First-principles data

Task: estimate the DFT-HSE06 result for a (10-10) slab of trigonal Ca2Ag6Zn (space group P-3m1) (d_slab = 10.1 Å).
Answer: calculated band gap 0.00 eV

Q: What does DFT-HSE06 give for BaIr4Se8 (space group C2/m)?
A: The calculated band gap is 1.46 eV.

Task: estimate the r²SCANh result for monoclinic KLiZn3O4 (space group Cm) (under biaxial strain of +1.5% in the (001) plane).
Answer: calculated band gap 3.02 eV

Task: estimate the DFT-HSE06 result for corundum-type Lu2S3.
Answer: calculated band gap 3.49 eV
Experiment gives it a band gap of 3.44 eV (295 K, optical absorption edge).